Compound & Space group & Case & Functional & Remark & Result & experiment \\
\hline
HfZr2VSe8 & R3m, No. 160 & at p = 4 GPa & PBEsol & doubtful: the average over energy may be far from the value at the Fermi level itself, and can even change the other way & D(E) averaged from about 0.4 eV below to about 0.4 eV above EF 0.435 states/eV per atom & - \\
BaBe4O5 & Fmm2, No. 42 & - & r2SCAN & - & bulk elastic modulus 130 GPa & - \\
TmMg3 & P6_3/mmc, No. 194 & - & r2SCAN & - & V/N 24.5 Å^3/atom & - \\
Cs4LuSc3O8 & P1, No. 1 & temperature: 300 & Boltzmann equation in r2SCAN & - & avg. lattice thermal conductivity (LTC) at 300 K with the r2SCAN meta-GGA 0.94 W/(m·K); lowest directional κL at 300 K (r2SCAN, phonon BTE) 0.84 W/(m·K); κL anisotropy (max/min) at 300 K from the r²SCAN phonon BTE 1.25; mean fractional phonon linewidth at T = 300 K from r²SCAN Boltzmann transport calculations 7.3 %; off-diagonal share of the lattice thermal conductivity at 300 K from r2SCAN Boltzmann transport 50 % & - \\
ordered Na0.5Li0.5GaTe2 & I-4, No. 82 & - & HSEsol & - & theoretical smallest valence-to-conduction band separation at the same k-point 2.50 eV; mass density 4.50 g/cm3; energy relative to the most stable decomposition products 26 meV atom⁻¹ & - \\
Sr2TiSnO6 & I4/m, No. 87 & at p = 2 GPa & PBE & - & static εr 32.5 & - \\
ArCaSiF6 & F-43m & - & PBE & - & mass density 2.71 g/cm3; energy relative to the most stable decomposition products 102 meV atom⁻¹; cohesive energy of the solid 4.49 eV atom⁻¹ & - \\
braggite PdPt3S4 & - & - & r2SCAN & - & bulk elastic modulus 155 GPa & - \\
CoPt2NiSi2 & R-3m, No. 166 & - & LDA & - & total magnetic moment per atom 0.30 μB/atom & - \\
FeCoNi2 & Pmm2, No. 25 & (010) in-plane biaxial strain of +0.8% & PBEsol & - & longest Co bond length in the first coordination shell 2.488 Å; relative change in the (010) interplanar spacing -0.887 % & - \\
2H-CuInO2 & P63/mmc & - & PET-MAD-S 1.6 (machine-learned potential) & - & V/N 13.6 Å^3/atom & CuInO2 (R-3m): volume = 13.60 Å³/atom (diffraction) \\
rock salt caesium fluoride & - & at p = 4 GPa & HSE06@PBE & - & theoretical E_gap 7.48 eV & CsF (rocksalt, Fm-3m) at ambient pressure: band gap = 9.9 eV \\